Compound & Symmetry & Case & Theory & Remark & Electron-phonon coupling constant λ & Electrons' mean free path at 300 K [nm] & measured \\
\hline
Ba1 Sn1 Zn1 & #12 & - & PBEsol & doubtful & 0.147 & 20.88 & - \\
Sn1 Ta1 V1 & #74 & - & r²SCAN & - & 0.486 & 3.503 & - \\
orthorhombic tungsten phosphide & - & under uniaxial strain of -1% in the [100] direction & PBEsol & - & 0.441 & 4.774 & unstrained WP (Pnma): electron–phonon coupling constant 0.453 (single crystal, by McMillan's formula, McMillan formula) \\
HfYB4 & Pmmm & - & r²SCAN & - & 0.269 & 15.78 & - \\
As1 In3 N1 Sb1 & #156 & under uniaxial strain of +1% in the [1$\bar{1}$00] direction & r²SCAN & doubtful & 0.342 & 6.691 & - \\
ordered LiMg$_{0.5}$Zn$_{0.5}$ & #225 & - & r²SCAN & - & 0.524 & 9.561 & - \\